Computed values

1. aluminum antimonate (AlSbO4) (Cmmm, no. 65): HSE06 calculated E_gap 3.95 eV
2. ZrHfCN (P4/mmm, no. 123): r2SCAN N(E) within ~0.2 eV of EF 0.222 states/eV per atom, Fermi velocity averaged over the Fermi surface 9.035 10⁵ m/s, modulus of rigidity (Hill average) 195.8 GPa, Young's modulus (Voigt–Reuss–Hill average) 468.5 GPa, elastic stiffness c11 508.8 GPa, elastic stiffness c12 147.5 GPa
3. Sc2GeSiO7 (Cm), +4.5% shear strain between [010] and [001]: PBE (remark: doubtful) orientationally averaged effective hole mass (harmonic average) 2.977 m_e
4. ZrGd2C2Cl (P-3m1, no. 164): r2SCAN (remark: the magnetic order is undecided) maximum local moment m_max 6.93 μB, net magnetization 1.58 T, magnitude of the spin polarisation P at the Fermi energy 8 %, energy advantage of parallel spin alignment over the best alternative arrangement 0.0 meV per magnetic atom
5. zinc(II) oxide (ZnO): r2SCAN crystal density 5.72 g/cm³, energy above the convex hull of competing phases -971 meV/atom, cohesive energy 3.79 eV atom⁻¹ [expt.: density 5.67 g/cm³ (298 K), cohesive energy 728.18 kJ/mol, or 3.7735 eV per atom (atomisation enthalpy at 298 K)]
6. δ′-Al3Li (Pm-3m, no. 221): PW91 V/N 16.4 Å^3/atom
7. Be3Rh2Eu (P6/mmm, no. 191): PBE maximum local moment m_max 6.69 μB, net magnetization 0.96 T, magnitude of the spin polarisation P at the Fermi energy 66 %, energy advantage of parallel spin alignment over the best alternative arrangement 5 meV per magnetic atom
8. potassium tetrathiovanadate(V) (K3VS4) (Pnma, no. 62): r2SCAN+rVV10 V/N 26.9 Å^3/atom [expt.: volume 27.56 Å³/atom (diffraction)]